Simulation summary

Task: estimate the r2SCAN+rVV10 result for AlHg2AgTe4 in I-42m.
Answer: max. phonon frequency 315 cm^-1, ωLO,max at Γ 309 cm^-1, phonon band center 114 cm^-1, equivalent Debye temperature for the first phonon frequency moment 218 K, width of the largest phonon bandgap 138 cm^-1 and energy of zero-point lattice vibrations 21.1 meV per atom

Q: What does r2SCAN+U give for Mn6SrO11 in Cmc21?
A: The max. phonon frequency is 680 cm^-1, the phonon band center is 370 cm^-1, the equivalent Debye temperature for the first phonon frequency moment is 709 K, the width of the largest phonon bandgap is 0 cm^-1, the energy of zero-point lattice vibrations is 68.8 meV per atom and the constant-volume specific heat (Cv, 298 K) is 0.572 J/(g K).

Q: What does r²SCAN give for RhTaO4 in I41md?
A: The max. phonon frequency is 839 cm^-1, the phonon band center is 391 cm^-1, the equivalent Debye temperature for the first phonon frequency moment is 751 K, the width of the largest phonon bandgap is 57 cm^-1, the energy of zero-point lattice vibrations is 72.8 meV per atom and the constant-volume specific heat (Cv, 298 K) is 0.315 J/(g K).

Task: estimate the r²SCAN result for YLiSiO4 in P21/c.
Answer: max. phonon frequency 1036 cm^-1, ωLO,max at Γ 1036 cm^-1, phonon band center 444 cm^-1, equivalent Debye temperature for the first phonon frequency moment 852 K, width of the largest phonon bandgap 197 cm^-1 and energy of zero-point lattice vibrations 82.6 meV per atom

Measurements on PtGe (Pnma) find a Debye temperature of 274 K (orthorhombic MnP-type, ceramic, calorimetric, low-temperature specific heat fit below 6 K).
Task: estimate the r²SCAN result for MnP-type platinum monogermanide.
Answer: max. phonon frequency 253 cm^-1, phonon band center 138 cm^-1, equivalent Debye temperature for the first phonon frequency moment 266 K, width of the largest phonon bandgap 0 cm^-1, energy of zero-point lattice vibrations 25.8 meV per atom and constant-volume specific heat (Cv, 298 K) 0.178 J/(g K)

Task: estimate the r2SCAN+rVV10 result for Li2HgGeSe4 in I-42m.
Answer: max. phonon frequency 388 cm^-1, ωLO,max at Γ 388 cm^-1, phonon band center 188 cm^-1, equivalent Debye temperature for the first phonon frequency moment 362 K, width of the largest phonon bandgap 57 cm^-1 and energy of zero-point lattice vibrations 35.1 meV per atom

Task: estimate the r²SCAN result for CuBSeS in I212121.
Answer: max. phonon frequency 682 cm^-1, ωLO,max at Γ 654 cm^-1, phonon band center 297 cm^-1, equivalent Debye temperature for the first phonon frequency moment 570 K, width of the largest phonon bandgap 135 cm^-1 and energy of zero-point lattice vibrations 55.3 meV per atom

Q: What does r²SCAN give for lithium nitridoferrate(III) in Ibam?
A: The max. phonon frequency is 714 cm^-1, the ωLO,max at Γ is 686 cm^-1, the phonon band center is 410 cm^-1, the equivalent Debye temperature for the first phonon frequency moment is 786 K, the width of the largest phonon bandgap is 0 cm^-1 and the energy of zero-point lattice vibrations is 76.2 meV per atom.

Q: What does r²SCAN give for RhCdF6 in R-3?
A: The max. phonon frequency is 658 cm^-1, the ωLO,max at Γ is 650 cm^-1, the phonon band center is 270 cm^-1, the equivalent Debye temperature for the first phonon frequency moment is 519 K, the width of the largest phonon bandgap is 73 cm^-1 and the energy of zero-point lattice vibrations is 50.3 meV per atom.

Q: What does r2SCAN+U give for Sr2HfMoO6 in P21/c?
A: The max. phonon frequency is 814 cm^-1, the phonon band center is 308 cm^-1, the equivalent Debye temperature for the first phonon frequency moment is 591 K, the width of the largest phonon bandgap is 59 cm^-1, the energy of zero-point lattice vibrations is 57.3 meV per atom and the constant-volume specific heat (Cv, 298 K) is 0.371 J/(g K).

Q: What does r²SCAN give for MgZnS2 in Cm?
A: The max. phonon frequency is 418 cm^-1, the ωLO,max at Γ is 418 cm^-1, the phonon band center is 231 cm^-1, the equivalent Debye temperature for the first phonon frequency moment is 443 K and the energy of zero-point lattice vibrations is 42.9 meV per atom.

Q: What does r²SCAN give for ZnBeSi2As4 in I-4?
A: The max. phonon frequency is 515 cm^-1, the ωLO,max at Γ is 515 cm^-1, the phonon band center is 257 cm^-1, the equivalent Debye temperature for the first phonon frequency moment is 493 K, the width of the largest phonon bandgap is 104 cm^-1 and the energy of zero-point lattice vibrations is 47.8 meV per atom.

Task: estimate the r²SCAN result for URh2O6 in P42/mnm.
Answer: max. phonon frequency 728 cm^-1, phonon band center 372 cm^-1, equivalent Debye temperature for the first phonon frequency moment 714 K, width of the largest phonon bandgap 75 cm^-1, energy of zero-point lattice vibrations 69.2 meV per atom and constant-volume specific heat (Cv, 298 K) 0.312 J/(g K)

Q: What does r2SCAN+rVV10 give for rubidium cadmium trichloride in Pnma?
A: The max. phonon frequency is 258 cm^-1, the phonon band center is 129 cm^-1, the equivalent Debye temperature for the first phonon frequency moment is 248 K, the width of the largest phonon bandgap is 10 cm^-1, the energy of zero-point lattice vibrations is 24.0 meV per atom and the constant-volume specific heat (Cv, 298 K) is 0.394 J/(g K).

Task: estimate the r2SCAN+rVV10 result for BiAlS3 in P21/c.
Answer: max. phonon frequency 460 cm^-1, ωLO,max at Γ 460 cm^-1, phonon band center 219 cm^-1, equivalent Debye temperature for the first phonon frequency moment 421 K, width of the largest phonon bandgap 0 cm^-1 and energy of zero-point lattice vibrations 40.8 meV per atom

Experiment gives Ni2TaAl (Fm-3m) a Debye temperature of 299 K (calorimetric, low-temperature specific heat).
Q: What does r²SCAN give for Ni2TaAl in Fm-3m?
A: The max. phonon frequency is 324 cm^-1, the phonon band center is 175 cm^-1, the equivalent Debye temperature for the first phonon frequency moment is 335 K, the width of the largest phonon bandgap is 123 cm^-1, the energy of zero-point lattice vibrations is 32.5 meV per atom and the constant-volume specific heat (Cv, 298 K) is 0.286 J/(g K).

Q: What does r²SCAN give for Z-phase NbCrN?
A: The max. phonon frequency is 630 cm^-1, the phonon band center is 335 cm^-1, the equivalent Debye temperature for the first phonon frequency moment is 643 K, the width of the largest phonon bandgap is 170 cm^-1, the energy of zero-point lattice vibrations is 62.4 meV per atom and the constant-volume specific heat (Cv, 298 K) is 0.372 J/(g K).

Task: estimate the r2SCAN+U result for NbTiCa2O6 in P21/m.
Answer: max. phonon frequency 796 cm^-1, phonon band center 339 cm^-1, equivalent Debye temperature for the first phonon frequency moment 650 K, width of the largest phonon bandgap 62 cm^-1, energy of zero-point lattice vibrations 63.0 meV per atom and constant-volume specific heat (Cv, 298 K) 0.620 J/(g K)

Q: What does r2SCAN+U give for MoZrBa2O6 in I4/mmm?
A: The max. phonon frequency is 793 cm^-1, the phonon band center is 295 cm^-1, the equivalent Debye temperature for the first phonon frequency moment is 566 K, the width of the largest phonon bandgap is 61 cm^-1, the energy of zero-point lattice vibrations is 54.8 meV per atom and the constant-volume specific heat (Cv, 298 K) is 0.368 J/(g K).

Q: What does r²SCAN give for ordered ZnGeAs1.5P0.5 in C2?
A: The max. phonon frequency is 367 cm^-1, the ωLO,max at Γ is 367 cm^-1, the phonon band center is 193 cm^-1, the equivalent Debye temperature for the first phonon frequency moment is 371 K, the width of the largest phonon bandgap is 46 cm^-1 and the energy of zero-point lattice vibrations is 35.9 meV per atom.

Task: estimate the r²SCAN result for Ru2ErGe2 in I4/mmm.
Answer: max. phonon frequency 300 cm^-1, phonon band center 174 cm^-1, equivalent Debye temperature for the first phonon frequency moment 334 K, width of the largest phonon bandgap 0 cm^-1, energy of zero-point lattice vibrations 32.4 meV per atom and constant-volume specific heat (Cv, 298 K) 0.226 J/(g K)

Task: estimate the r²SCAN result for rhombohedral NaAsF6 in R-3.
Answer: max. phonon frequency 745 cm^-1, ωLO,max at Γ 745 cm^-1, phonon band center 328 cm^-1, equivalent Debye temperature for the first phonon frequency moment 629 K, width of the largest phonon bandgap 154 cm^-1 and energy of zero-point lattice vibrations 61.0 meV per atom

Q: What does r2SCAN+U give for Ruddlesden–Popper FeSr2O3F?
A: The max. phonon frequency is 710 cm^-1 and the ωLO,max at Γ is 663 cm^-1.

Task: estimate the r²SCAN result for K2CdO2 in Pbcn.
Answer: max. phonon frequency 478 cm^-1, ωLO,max at Γ 478 cm^-1, phonon band center 201 cm^-1, equivalent Debye temperature for the first phonon frequency moment 386 K, width of the largest phonon bandgap 15 cm^-1 and energy of zero-point lattice vibrations 37.4 meV per atom

Task: estimate the r²SCAN result for K2AuPO4 in P21/m.
Answer: max. phonon frequency 1179 cm^-1, ωLO,max at Γ 1178 cm^-1, phonon band center 363 cm^-1, equivalent Debye temperature for the first phonon frequency moment 696 K, width of the largest phonon bandgap 242 cm^-1 and energy of zero-point lattice vibrations 67.5 meV per atom

Task: estimate the r²SCAN result for GaSm3O6 in Cmc21.
Answer: max. phonon frequency 670 cm^-1, ωLO,max at Γ 668 cm^-1, phonon band center 317 cm^-1, equivalent Debye temperature for the first phonon frequency moment 607 K, width of the largest phonon bandgap 34 cm^-1 and energy of zero-point lattice vibrations 58.9 meV per atom

Task: estimate the r2SCAN+rVV10 result for ordered GaSb0.25As0.75 in P-43m.
Answer: max. phonon frequency 273 cm^-1, ωLO,max at Γ 273 cm^-1, phonon band center 172 cm^-1, equivalent Debye temperature for the first phonon frequency moment 331 K, width of the largest phonon bandgap 0 cm^-1 and energy of zero-point lattice vibrations 32.1 meV per atom

Q: What does r2SCAN+U give for VGaIn2O6 in R3?
A: The max. phonon frequency is 662 cm^-1, the phonon band center is 347 cm^-1, the equivalent Debye temperature for the first phonon frequency moment is 666 K, the width of the largest phonon bandgap is 9 cm^-1, the energy of zero-point lattice vibrations is 64.6 meV per atom and the constant-volume specific heat (Cv, 298 K) is 0.434 J/(g K).

Q: What does r2SCAN+rVV10 give for AgMn2GeTe4 in I-42m (remark: may be too low, without LO-TO splitting)?
A: The max. phonon frequency is 202 cm^-1.

Task: estimate the r²SCAN result for Zn3Hf3C in Fd-3m.
Answer: max. phonon frequency 595 cm^-1, phonon band center 198 cm^-1, equivalent Debye temperature for the first phonon frequency moment 379 K, width of the largest phonon bandgap 279 cm^-1, energy of zero-point lattice vibrations 36.8 meV per atom and constant-volume specific heat (Cv, 298 K) 0.213 J/(g K)

Task: estimate the r²SCAN result for IrAsTe in P213.
Answer: max. phonon frequency 261 cm^-1, ωLO,max at Γ 256 cm^-1, phonon band center 177 cm^-1, equivalent Debye temperature for the first phonon frequency moment 340 K, width of the largest phonon bandgap 18 cm^-1 and energy of zero-point lattice vibrations 32.9 meV per atom

Task: estimate the r²SCAN result for VKOF4 in P21/c.
Answer: max. phonon frequency 1100 cm^-1, ωLO,max at Γ 1100 cm^-1, phonon band center 308 cm^-1, equivalent Debye temperature for the first phonon frequency moment 591 K, width of the largest phonon bandgap 324 cm^-1 and energy of zero-point lattice vibrations 57.3 meV per atom